Calculated properties

* BeCu$_2$O$_3$ [I$\bar{4}$m2]: HSE max. atomic moment 0.70 μB, μ_0M_s 0.00 T, FM stabilisation energy against the most favourable competing order -10 meV per magnetic atom
* MoCrCa$_2$O$_6$ [P2$_1$/c]: r2SCAN+U max. atomic moment 2.34 μB, μ_0M_s 0.00 T, FM stabilisation energy against the most favourable competing order -31 meV per magnetic atom
* Ru$_2$NaK$_3$O$_8$ [P$\bar{3}$m1]: r²SCAN max. atomic moment 0.79 μB, μ_0M_s 0.00 T
* RuTiAs [Ima2]: r²SCAN (remark: the magnetic order is undecided) max. atomic moment 0.49 μB, μ_0M_s 0.08 T, Fermi-level spin polarization magnitude 1 %, FM stabilisation energy against the most favourable competing order 2 meV per magnetic atom
* Al$_7$CrO$_{14}$H$_4$ [P2$_1$]: r2SCAN+U (remark: the magnetic order is undecided) max. atomic moment 2.42 μB, μ_0M_s 0.17 T
* InTaFe$_2$ [Fm$\bar{3}$m]: r²SCAN max. atomic moment 2.35 μB, μ_0M_s 0.00 T, Fermi-level spin polarization magnitude 0.0 %, FM stabilisation energy against the most favourable competing order -188 meV per magnetic atom
* CoMnPN3 [Cc]: r2SCAN+rVV10 max. atomic moment 3.72 μB, μ_0M_s 0.00 T
* CoLa [R$\bar{3}$m]: r²SCAN max. atomic moment 1.55 μB, μ_0M_s 0.00 T, Fermi-level spin polarization magnitude 0.0 %, FM stabilisation energy against the most favourable competing order -5 meV per magnetic atom
* GdKTe$_2$ [R$\bar{3}$m]: r²SCAN max. atomic moment 7.03 μB, μ_0M_s 0.00 T, FM stabilisation energy against the most favourable competing order -1 meV per magnetic atom
* FeSrSi$_2$O$_6$ [I4/m]: r2SCAN+U max. atomic moment 3.44 μB, μ_0M_s 0.00 T, FM stabilisation energy against the most favourable competing order -14 meV per magnetic atom
* MoLaO$_3$ [R$\bar{3}$c]: r²SCAN max. atomic moment 1.43 μB, μ_0M_s 0.00 T, FM stabilisation energy against the most favourable competing order -231 meV per magnetic atom
* europium(III) fluoride (EuF$_3$) [P6$_3$/m]: r²SCAN (remark: the magnetic order is undecided) max. atomic moment 5.90 μB, μ_0M_s 1.22 T, FM stabilisation energy against the most favourable competing order 0.0 meV per magnetic atom
* pyrite-type manganese diselenide [Pa$\bar{3}$]: r2SCAN+rVV10 max. atomic moment 4.31 μB, μ_0M_s 0.00 T, FM stabilisation energy against the most favourable competing order -114.4 meV per magnetic atom [lab value: ordered moment 5 μB (cubic, for Mn, 4.2 K); MnSe2 (P-3m1): saturation moment per atom 1.3 μB (monolayer, film, approximate, MBE-grown on GaSe-seeded GaAs)]
* MoNbCo$_2$O$_8$ [P1]: r²SCAN max. atomic moment 2.44 μB, μ_0M_s 0.00 T, FM stabilisation energy against the most favourable competing order -69 meV per magnetic atom
* Pt$_2$CoMn [P4/mmm]: r2SCAN+rVV10 max. atomic moment 3.91 μB, μ_0M_s 0.00 T, Fermi-level spin polarization magnitude 0.0 %, FM stabilisation energy against the most favourable competing order -98 meV per magnetic atom
* rubidium manganese bromide (RbMnBr$_3$) [P6$_3$/mmc]: r2SCAN+U+rVV10 max. atomic moment 4.53 μB, μ_0M_s 0.00 T, FM stabilisation energy against the most favourable competing order -27 meV per magnetic atom [lab value: ordered moment 3.6 μB (CsNiCl3 type, for Mn, extrapolated to 0 K, neutron diffraction)]
* diuranium pentoxide (U$_2$O$_5$) [R3m]: r²SCAN max. atomic moment 0.89 μB, μ_0M_s 0.27 T, FM stabilisation energy against the most favourable competing order 5 meV per magnetic atom
* alpha-sodium manganese dioxide [C2/m]: GGA-PBE max. atomic moment 3.06 μB, μ_0M_s 0.00 T, FM stabilisation energy against the most favourable competing order -116 meV per magnetic atom [lab value: ordered moment 2.92 μB (for Mn, neutron powder diffraction)]
* Ba2MnScO5 [Pmc21]: r2SCAN+U max. atomic moment 3.27 μB, μ_0M_s 0.00 T, FM stabilisation energy against the most favourable competing order -9.9 meV per magnetic atom
* Ti$_2$Hf$_4$SbAs$_2$ [I$\bar{4}$m2]: r²SCAN (remark: the magnetic order is undecided) max. atomic moment 0.36 μB, μ_0M_s 0.00 T, Fermi-level spin polarization magnitude 0.0 %, FM stabilisation energy against the most favourable competing order -3 meV per magnetic atom
* Co$_3$YB$_2$ [P6/mmm]: r²SCAN max. atomic moment 0.62 μB, μ_0M_s 0.00 T, Fermi-level spin polarization magnitude 0.0 %, FM stabilisation energy against the most favourable competing order -16 meV per magnetic atom
* tetragonal KMn₂PTe [I4mm, No. 107]: r2SCAN+rVV10 max. atomic moment 3.89 μB, μ_0M_s 0.00 T, FM stabilisation energy against the most favourable competing order -437 meV per magnetic atom
* PuRbO$_3$ [I4/mcm]: r²SCAN max. atomic moment 2.72 μB, μ_0M_s 0.00 T
* Ni$_4$FeZr [F$\bar{4}$3m]: r²SCAN max. atomic moment 3.24 μB, μ_0M_s 0.65 T, Fermi-level spin polarization magnitude 32 %, FM stabilisation energy against the most favourable competing order 133 meV per magnetic atom